Crystal, Space group, Case, Method, Remark, Result, observed
Ag₃Pd₅, "C2/m, #12", C2/m order with 46% unlike pairs, rev-vdW-DF2, -, DOS near EF (about ±0.2 eV) 0.874 states/eV per atom, -
TiCo₂Sn, "P4/mmm, #123", -0.5% biaxial strain in the (001) plane, DFT-HSE06, doubtful, DOS near EF (about ±0.2 eV) 0.149 states/eV per atom; spin polarization near EF 60.78 %; largest local magnetic moment (spin contribution) 1.526 Bohr magnetons, "unstrained TiCo2Sn (Fm-3m): ordered moment = 1.03 μB (for Co, Moment per Co)"
HfPtPdZn, I-4m2, -, DFT-r2SCAN, -, DOS near EF (about ±0.2 eV) 0.283 states/eV per atom; average band velocity magnitude at EF 3.059 10⁵ m/s, -
(112̄0) CoAu₂CuSn₄ surface, "P3m1, #156", 8.2 Å film, DFT-HSE06, -, DOS near EF (about ±0.2 eV) 0.445 states/eV per atom, -
(101) MnNi₂ surface, "I4₁/amd, #141", 10.4 Å film, r²SCAN+rVV10, -, DOS near EF (about ±0.2 eV) 0.628 states/eV per atom; largest local magnetic moment (spin contribution) 4.127 Bohr magnetons, -
DyCuOSe, P4/nmm, -0.75% biaxial strain in the (100) plane, mBEEF, -, DOS near EF (about ±0.2 eV) 0.683 states/eV per atom; spin polarization near EF -82.32 %; largest local magnetic moment (spin contribution) 4.574 Bohr magnetons, -
α-Ti, P63/mmc, +2.4% biaxial strain in the (10-10) plane, DFT-PBEsol, -, DOS near EF (about ±0.2 eV) 1.208 states/eV per atom; average band velocity magnitude at EF 2.593 10⁵ m/s; strain energy 12.10 meV per atom; ⟨σ∥⟩ (tension positive) 4.444 GPa, -
V₂Zn₅Fe, "C222, #21", -, DFT-PBEsol, doubtful: two programs disagree under PBEsol, DOS near EF (about ±0.2 eV) 0.583 states/eV per atom; largest local magnetic moment (spin contribution) 1.785 Bohr magnetons, -
RhAl3, P4/nmm, -, DFT-HSE06, "doubtful: differences from other cells or methods may come from unequal k-meshes, smearings or other settings", DOS near EF (about ±0.2 eV) 0.340 states/eV per atom, -
A15 Mo₃Sn, "Pm3̄n, #223", "-3% biaxial strain in the (001) plane, other dimensions held", LDA (VWN), -, DOS near EF (about ±0.2 eV) 0.577 states/eV per atom, -
ScTiN₂, "P4/mmm, #123", -, DFT-HSE06, -, DOS near EF (about ±0.2 eV) 0.200 states/eV per atom; average band velocity magnitude at EF 8.962 10⁵ m/s, -
Ag₅Al₃, -, "(100) thin film, about 9 Å thick ({103} on the underlying tetragonal axes), with Cu for the outermost Ag", HSE12, -, DOS near EF (about ±0.2 eV) 0.273 states/eV per atom, -
ZrNb₂C₂, "R3̄m, #166", on the lattice of TaNb2C2, HSE03, -, DOS near EF (about ±0.2 eV) 0.199 states/eV per atom, -
HfIrAg₂, "P4/mmm, #123", -, DFT-HSE06, -, DOS near EF (about ±0.2 eV) 0.579 states/eV per atom; average band velocity magnitude at EF 4.505 10⁵ m/s, -
Sn₃Pb₃Si₂, "P3m1, #156", -0.5% biaxial strain in the (0001) plane, SCAN, -, DOS near EF (about ±0.2 eV) 0.215 states/eV per atom, -
AuSb, "Cmcm, #63", -, DFT-PBEsol, -, "DOS near EF (about ±0.2 eV) 0.374 states/eV per atom; average band velocity magnitude at EF 8.260 10⁵ m/s; Drude plasma energy ħω_p averaged over directions 5.955 eV; product of resistivity and electron mean free path, averaged over directions 14.03 10⁻¹⁶ Ω m²", -
TiMo₂SiN₂, "P4mm, #99", -, vdW-DF-cx, -, DOS near EF (about ±0.2 eV) 0.891 states/eV per atom, -
Ta₃WCo₂, "Fmm2, #42", +1.5% biaxial strain in the (001) plane, OFR2, -, DOS near EF (about ±0.2 eV) 0.827 states/eV per atom; strain energy 6.480 meV per atom; ⟨σ∥⟩ (tension positive) 5.014 GPa, -
RhCu₆Pt, "P6̄m2, #187", -, TPSS, -, DOS near EF (about ±0.2 eV) 0.560 states/eV per atom, -
TiMoGe₂Si₂, "Amm2, #38", -, DFT (LDA), -, DOS near EF (about ±0.2 eV) 0.429 states/eV per atom, -
InSe, "I4/mmm, #139", -, DFT-PBEsol, -, DOS near EF (about ±0.2 eV) 0.165 states/eV per atom; average band velocity magnitude at EF 5.081 10⁵ m/s, -
Ti₅CuAl₄, "P4/mmm, #123", -, DFT (LDA), -, DOS near EF (about ±0.2 eV) 0.879 states/eV per atom, -
CuAgZn2, Fm-3m, on the lattice of PdAgZn2, DFT-HSE06, -, DOS near EF (about ±0.2 eV) 0.218 states/eV per atom; average band velocity magnitude at EF 15.91 10⁵ m/s, -
Cd3SnTe4, R-3m, on the lattice of Pb3SnTe4, DFT-PBEsol, -, DOS near EF (about ±0.2 eV) 0.232 states/eV per atom, -
AuPd₂SnBi, "P3m1, #156", -, WC, -, DOS near EF (about ±0.2 eV) 0.487 states/eV per atom, -
HfZrTi₂N₄, "Pmmm, #47", -, BLYP, -, DOS near EF (about ±0.2 eV) 0.418 states/eV per atom, -
Ti₂Au, "I4/mmm, #139", -, SCAN, -, DOS near EF (about ±0.2 eV) 0.418 states/eV per atom; average band velocity magnitude at EF 4.222 10⁵ m/s, -
AlZrTa, "Cmme, #67", -, DFT-r2SCAN, -, "DOS near EF (about ±0.2 eV) 1.002 states/eV per atom; Drude plasma energy ħω_p averaged over directions 5.052 eV; product of resistivity and electron mean free path, averaged over directions 9.429 10⁻¹⁶ Ω m²", -
(100) WPtNi₂ surface, "I4̄m2, #119", 5.5 Å film, DFT-PBEsol, -, DOS near EF (about ±0.2 eV) 1.025 states/eV per atom, -
NbIrLi, "P6̄2m, #189", -, DFT-PBEsol, doubtful, DOS near EF (about ±0.2 eV) 0.771 states/eV per atom, -
Ti₂InC MAX phase, -, -, DFT-r2SCAN, -, DOS near EF (about ±0.2 eV) 0.292 states/eV per atom, -
TaWMo2As4, Amm2, on the lattice of TaWMo2P4, DFT-r2SCAN, -, DOS near EF (about ±0.2 eV) 0.344 states/eV per atom, -